trigonal YGaTeO₆ (P312, No. 149) | HSE06 hybrid DFT | formation energy per atom: -2.11 eV per atom
tetragonal CuHgTaTe₄ (I4̄, No. 82) | r²SCAN+rVV10 | formation energy per atom: -0.08 eV per atom
orthorhombic TaW₂Ti (Pmmm, No. 47) | EAM (force field) | volume: 16.7 Å^3/atom
orthorhombic LaIr₂B₂ (Fddd, No. 70) | r2SCAN meta-GGA | degree of current spin polarization (negative when minority-spin dominated): 0.0 % | smallest principal value of the plasma frequency tensor: 2.95 eV | intraband plasma frequency maximised over crystal directions: 4.47 eV | resistivity–mean free path product: 17.4 10⁻¹⁶ Ω m² | ρ × λ (best axis): 12.6 10⁻¹⁶ Ω m² | ρλ figure of merit along the least favorable axis: 23.6 10⁻¹⁶ Ω m²
Mn2O3 (C2/c) | r²SCAN+U+rVV10 | maximum magnetic moment on an individual atom: 3.34 μB | energy of the lowest non-ferromagnetic order relative to the ferromagnetic state: -31.7 meV per magnetic atom [experiment: Mn2O3 (Pbca): ordered moment = 3.3 μB (for Mn, 2 K, neutron powder diffraction)]
rhombohedral PtAg (R3̄m, No. 166), on the lattice of PtCu | DFT (PBEsol) | ρλ figure of merit for basal-plane transport: 6.631 10⁻¹⁶ Ω m² | c-axis resistivity scaling figure of merit (ρ_0λ): 15.93 10⁻¹⁶ Ω m²
orthorhombic manganese sulphate (Pnma, No. 62) | r²SCAN+U | crystal density: 3.30 g/cm³ [experiment: MnSO4 (α, Cmcm): density = 3.46 g/cm³ (X-ray density, from lattice constants)]
monoclinic gallium orthoniobate (C2/m, No. 12) | an independent-particle absorption spectrum (r²SCAN, shifted to HSE06's gap) | birefringence at 589 nm: 0.074 | n at 589 nm: 2.06 | theoretical absorption onset relative to the band gap: 0.38 eV
trigonal LiHgAlF₆ (P3̄1c, No. 163), temperature: 300 | r2SCAN meta-GGA | four-phonon scattering fraction for heat-carrying modes at room temperature from the Boltzmann transport equation with r2SCAN: 11 % | Λ_50 at room temperature (phonon BTE, r2SCAN): 16.6 nm
trigonal SrAl₂Ga₂ (P3̄m1, No. 164) | r2SCAN meta-GGA | minimum optical phonon frequency ω_min at the Γ point (imaginary modes negative): 98.04 cm⁻¹
face-centered cubic metallic lithium | DFT (PBEsol) | crystal density: 0.570 g/cm³ | average nearest-neighbor distance ⟨d_NN⟩: 3.059 Å | a: 4.326 Å | shortest distance between lithium and a neighbouring atom: 3.059 Å [experiment: density = 0.5445 g/cm³ (ccp, 78 K), a = 4.388 Å (γ, cF4, cold worked below 72 K)]
tetragonal LaSn₂Pb (P4/mmm, No. 123) | PET-OMAD-S (machine-learned potential) | Hill shear modulus: 15.05 GPa | E_Hill: 41.28 GPa | highest Γ-point phonon frequency of the simulation cell: 130.0 cm⁻¹ | formation energy referenced to the Pm3̄m phases of LaPb₃ and LaSn₃: 0.667 meV per atom | polycrystalline Poisson's ratio ν (Hill average): 0.371 | speed of sound (longitudinal, polycrystalline): 2.895 km s⁻¹